[DFT (r2SCAN)] monoclinic Rb2GeS3 (C2/m): formation energy = -1.01 eV/atom
[DFT (r2SCAN)] rhombohedral Be2B2C (R-3m): formation energy = 0.27 eV/atom
[r²SCAN+rVV10] triclinic Cs2LiNbS4 (P-1): formation energy = -1.48 eV/atom
[PBE+D3(BJ)] rocksalt lanthanum antimonide: formation energy = -1.26 eV/atom; vs expt.: formation enthalpy = -261.1 kJ/mol (300 K, direct-reaction isoperibol calorimetry)
[DFT-PBEsol] trigonal PtNiAl3 (P3m1): formation energy = -0.80 eV/atom
[DFT (r2SCAN)] tetragonal MgPt2Be (P4/mmm): formation energy = -0.85 eV/atom
[DFT (r2SCAN)] orthorhombic OsIrCu2Zn4 (Amm2): formation energy = -0.04 eV/atom
[DFT-PBE] Na2Be5As4 (Imm2): formation energy = -0.21 eV/atom
[DFT (r2SCAN)] BeAlB2 (R3m): formation energy = 0.07 eV/atom
[DFT-PBEsol] trigonal WMoCAl (P3m1): formation energy = -0.08 eV/atom
[DFT (r2SCAN)] cubic LiTl2BiF6 (Fm-3m): formation energy = -2.40 eV/atom
[DFT-PBEsol] orthorhombic Ti2CoRuPt2Cu2 (Pmmm), 2/2 SL: formation energy = -0.50 eV/atom
[DFT (r2SCAN)] tetragonal W2Fe5Al3 (I4/m): formation energy = -0.10 eV/atom
[DFT-PBEsol] TaW7 (Im-3m): formation energy = -0.05 eV/atom
[DFT-PBE] La2NiZrO6 (P4/mmm) (remark: doubtful: it includes the strain energy of another functional's geometry): formation energy = -2.75 eV/atom
[DFT-PBEsol] orthorhombic Mo2CoNi (Pmmm): formation energy = -0.02 eV/atom